According to r²SCAN+D3(BJ), AsSCl (P21/m) has a calculated direct gap E_g,dir of 1.364 eV.
According to DFT-HSE06, ZnSnSSe (Cm, #8) has a calculated direct gap E_g,dir of 2.170 eV.
According to HSEsol, the (11-20) facet of CaZnOS (P63mc, #186) (film thickness 9.3 Å) has a calculated direct gap E_g,dir of 3.900 eV. Measurements on bulk CaZnOS (P63mc) find a band gap of 4.27 eV (powder, diffuse reflectance).
At the DSH level, Y4Se3SCl4 (Fmm2) shows a calculated direct gap E_g,dir of 4.269 eV.
At the DFT-HSE06 level, H8NC3Cl (P21/c) (+1.2% uniaxial strain along [010]) shows a calculated direct gap E_g,dir of 7.120 eV and a hole effective mass m_h* harmonically averaged over directions of 3.227 m_0.
At the HSE06@PBE level, BeZnTe2 (P-4m2, #115) shows a calculated direct gap E_g,dir of 2.748 eV.
At the DFT-HSE06 level, Ge5SnS5Te (P3m1, #156) (-2.4% (0001) biaxial strain) (remark: doubtful: the gap is so narrow that the bands may be crossed or inverted) shows a calculated direct gap E_g,dir of 1.237 eV.
At the DFT-r2SCAN level, RbAlS2 (Immm) shows a calculated direct gap E_g,dir of 3.642 eV.